Calculated properties

formula & space group & case & method & remark & result & lab value \\
\hline
La$_2$Nb$_2$N$_5$ & C2/m & - & r2SCAN meta-GGA & - & cell volume per atom 15 Å3/atom & - \\
cesium arsenate & P6$_3$ & - & GGA-PBEsol & without LO-TO splitting & highest phonon wavenumber at q = 0 (without LO–TO splitting) 762 cm^-1 & - \\
YZrPd$_4$Al$_2$ & P-6m2 & - & r2SCAN meta-GGA & - & orbital-resolved DOS at E$_F$ for Y 4d (eV⁻¹ per Y atom) 0.72; orbital-resolved DOS at E$_F$ for Zr 4d (eV⁻¹ per Zr atom) 1.09; orbital-resolved DOS at E$_F$ for Pd 4d (eV⁻¹ per Pd atom) 0.16; orbital-resolved DOS at E$_F$ for Al 3p (eV⁻¹ per Al atom) 0.83 & - \\
ordered Sn$_{0.5}$Si$_{0.5}$O$_2$ & P2/c & - & GGA-PBEsol & - & polycrystalline shear modulus in the Voigt-Reuss-Hill approximation 123.5 GPa; VRH-averaged elastic modulus E 315.6 GPa; ν$_{VRH}$ 0.278; polycrystalline longitudinal sound velocity 8.174 km/s; v$_t$ (polycrystal) 4.532 km/s & - \\
In0.125Al0.1875Ga0.6875As/GaAs0.75P0.25 on GaAs0.75P0.25(001) & - & - & HSE06 + SOC & - & CBM of GaAs$_{0.75}$P$_{0.25}$ relative to In$_{0.125}$Al$_{0.1875}$Ga$_{0.6875}$As 0.117 eV; VBM of In$_{0.125}$Al$_{0.1875}$Ga$_{0.6875}$As relative to GaAs$_{0.75}$P$_{0.25}$ 0.097 eV; calculated band gap E$_g$ of In$_{0.125}$Al$_{0.1875}$Ga$_{0.6875}$As 1.422 eV; calculated band gap E$_g$ of GaAs$_{0.75}$P$_{0.25}$ 1.636 eV & - \\
Mg3SeS2 & Immm & S vacancy & r2SCAN with HSE06 band edges & further charges may be stable & (+2/+1) double donor level above the valence band 1.89 eV; (+2/+1) double donor level below the conduction band 1.33 eV; (+1/0) donor level above the valence band 2.33 eV; (+1/0) donor level below the conduction band 0.90 eV & - \\
VTe$_4$ & P4/mcc & S at an interstitial site (S$_\text{i}$) & r2SCAN+rVV10 & - & binding energy of a single interstitial S atom -1.42 eV; lattice volume expansion due to a single sulfur interstitial 13.8 Å^3; change in the cell's net magnetic moment due to a single sulfur interstitial 2.54 μ_B & - \\
Ba$_2$MnZrSe$_5$ & Cmc2$_1$ & T = 600 K & r2SCAN+rVV10 & - & third- to second-order force ratio F$_3$/F$_2$ in percent at classical thermal displacements 29; percent 4-phonon contribution to τ⁻¹ of heat-carrying phonons 16; off-diagonal contribution to lattice thermal conductivity in percent 31 & - \\
Ca$_3$Ir(CN)$_3$ & P6$_3$/m & - & r2SCAN meta-GGA & - & hole eff. mass (ab plane) 3.0 m₀; m$_h$* (∥ c) 3.6 m₀ & - \\
MgGa2Se4 & R-3m & - & r2SCAN+rVV10 & - & calculated band gap E$_g$ 0.8 eV & band gap 2.2 eV (290 K, optical absorption) \\
RuIr$_2$ & Immm & - & r2SCAN meta-GGA & - & electronic density of states N(E$_F$) with SO coupling 0.87 per eV per atom; spin-orbit-corrected cohesive energy E$_{coh}$ 6.34 eV atom⁻¹ & - \\
perovskite TlCrO$_3$ & - & - & r2SCAN+U and HSE06 & - & ε$_∞$ 6.18; lattice contribution to the permittivity ε$_{latt}$ 16.0; refractive index n 2.49; birefringence 0.069; normal-incidence reflectivity from ε$_∞$ 0.182; electronic contribution to the polarizability 8.38 Å³ per formula unit & - \\
NaGaAl$_2$As$_2$Se$_2$ & P-4m2 & - & r2SCAN meta-GGA & - & compression modulus 51 GPa & - \\
wurtz-stannite Cu$_2$MgSiS$_4$ & - & - & r2SCAN meta-GGA & - & electron–LO-phonon coupling constant α$_e$ 0.379; polaronic binding energy of a conduction electron 18 meV; effective mass of the electron polaron 0.30 m₀; hole Fröhlich parameter α$_h$ 0.804; binding energy E$_{pol}$ of a hole polaron 39 meV; h⁺ polaron eff. mass 1.3 m₀ & - \\
W$_3$MoS$_6$Te$_2$ & P3m1 & neutral vacancy on the S sublattice (VS) (site 2 of 6), 36-atom supercell, elemental reference states & rVV10 & - & ΔE$_f$ 3.6 eV & - \\
Zn3Al & R-3m & (11-20) surface, 8.4 Å film & r2SCAN meta-GGA & - & average distance from each atom to its closest neighbor 2.617 Å; geometric slab thickness excluding atomic radii 6.967 Å; shortest interatomic distance 2.585 Å & - \\
Ba3NdRu2O9 & P63/mmc, #194 & neutral vacant Ru site, μ_Ru at the Ru-rich limit & r2SCAN meta-GGA & - & E$_f$ (unrelaxed) 9.33 eV & - \\
Pd$_3$Pt$_7$Cu$_2$ & P2/m & - & r2SCAN meta-GGA & - & orbital-resolved DOS at E$_F$ for Pd 4d (eV⁻¹ per Pd atom) 1.31; orbital-resolved DOS at E$_F$ for Pt 5d (eV⁻¹ per Pt atom) 1.36; orbital-resolved DOS at E$_F$ for Cu 3d (eV⁻¹ per Cu atom) 0.38 & - \\
CuHP2O6 & C2/c & - & r2SCAN+rVV10 shifted to the HSE06 gap & - & energy at which direct absorption first reaches 1 per micrometre 4.20 eV; calculated absorption onset relative to the band gap 0.39 eV; energy at which direct absorption first reaches 10 per micrometre 5.15 eV; direct optical absorption coefficient α at λ = 589 nm 0.00 per μm; ideal solar conversion efficiency of a 0.5 micron thick PV cell without phonon-assisted absorption 0.0 % & - \\
Sc$_3$CoNi & Pmmn & - & r2SCAN meta-GGA & - & formation energy -0.2 eV atom⁻¹ & - \\
InGaBAlP4 & Pm & - & GGA-PBEsol & - & calculated band gap E$_g$ 0.5 eV & - \\
CsAgCoCl$_4$ & P2$_1$/m & - & r2SCAN+U+rVV10 & - & average Bader charge of Cs 0.88 e; average Bader charge of Ag 0.61 e; average Bader charge of Co 1.19 e; average Bader charge of Cl -0.67 e & - \\
ordered Sr$_{0.2}$Ca$_{0.8}$Te & I4/mmm & T = 600 K & r2SCAN+rVV10 & - & lattice thermal conductivity κ$_L$ 3.7 W/mK; lattice thermal conductivity κ$_l$ in the absence of isotopic disorder 3.7 W/mK; lattice thermal conductivity κ$_L$ for 100 nm grains 2.4 W/mK; phonon thermal diffusivity D$_{ph}$ 3.0 mm²/s; volumetric heat capacity at constant volume 1.24 MJ/(m³ K); heat-capacity-weighted anharmonic linewidth-to-frequency ratio in percent 3.8 & - \\
cadmium germanium phosphide chalcopyrite & - & holes in the valence band & r2SCAN + SOC & - & 600 K Seebeck coefficient when doped to 1e+18 carriers per cubic centimeter 562 μV/K; 600 K Seebeck coefficient when doped to 1e+19 carriers per cubic centimeter 370 μV/K; 600 K Seebeck coefficient when doped to 1e+20 carriers per cubic centimeter 210 μV/K; 600 K Seebeck coefficient when doped to 1e+21 carriers per cubic centimeter 96 μV/K & - \\
Nb$_2$Co$_2$GaBi & I-42d & - & r2SCAN + SOC & The undoped crystal's own electrons and holes change the coefficient by 10 μV/K or more up to 10¹⁹ per cm³ at 900 K, and the second set's often at heavier doping and lower temperature too. Those values hang on the gap, and on giving electrons and holes the same relaxation time. HSE06 gives these bands a gap of 1.25 eV & Seebeck coefficient along a at zero doping and T = 600 K -14 μV/K; Seebeck coefficient along a at zero doping and T = 900 K -118 μV/K; thermoelectric power of the undoped crystal parallel to the c axis at 600 K -92 μV/K; thermoelectric power of the undoped crystal parallel to the c axis at 900 K -93 μV/K & - \\
La$_4$Cu$_4$O$_4$SSe$_3$ & P4mm & uniaxial ε_[110] = +1.6%, ε$_⊥$ = 0 & r2SCAN meta-GGA & - & average distance from each atom to its closest neighbor 2.398 Å; shortest La–neighbor distance in the first coordination shell 2.366 Å; longest La bond length in the first coordination shell 2.395 Å & - \\
wollastonite-type calcium metagermanate & - & La substituting for Ca (LaCa), Wyckoff 2i, at 0.26 0.43 0.71 in direct coordinates & r2SCAN with HSE06 band edges & - & 300 K emission peak width (FWHM) for capture of a VBM hole by the 0 charge state 0.92 eV & - \\
Sc$_2$NiAuC & P4/mmm & - & r2SCAN meta-GGA & - & electronic density of states N(E$_F$) with SO coupling 0.59 per eV per atom & - \\
Sc$_5$HfZn$_6$ & - & (010)-oriented film, ≈14-Å-thick layer, film plane {110} in the underlying cubic frame, outermost Sc exchanged for Zr & GGA-PBEsol & - & average distance from each atom to its closest neighbor 2.827 Å; thickness t measured between outermost atomic centres 11.65 Å; nearest-neighbour separation between a substitutional atom and the host film 2.835 Å & - \\
Ba3Au4Sn4 & Immm & - & GGA-PBEsol & - & formation energy -0.7 eV atom⁻¹ & - \\
BaAg2AlSe4 & I222 & - & PET-MAD-S 1.6 (machine-learned potential) & doubtful & polycrystalline shear modulus in the Voigt-Reuss-Hill approximation 17.83 GPa; VRH-averaged elastic modulus E 47.34 GPa; ν$_{VRH}$ 0.327; polycrystalline longitudinal sound velocity 3.542 km/s; v$_t$ (polycrystal) 1.795 km/s; θ$_D$ from the mean sound velocity 202.0 K & - \\
YAlSi & P4/nmm & - & r2SCAN meta-GGA & - & phonon-limited in-plane resistivity ρ$_{ab}$ at 300 K 39.97 μΩ-cm; phonon-limited resistivity along the c axis at 300 K 45.21 μΩ-cm; electron-phonon coupling constant λ 0.549; electron mean free path (EMFP) at 300 K 4.556 nm & - \\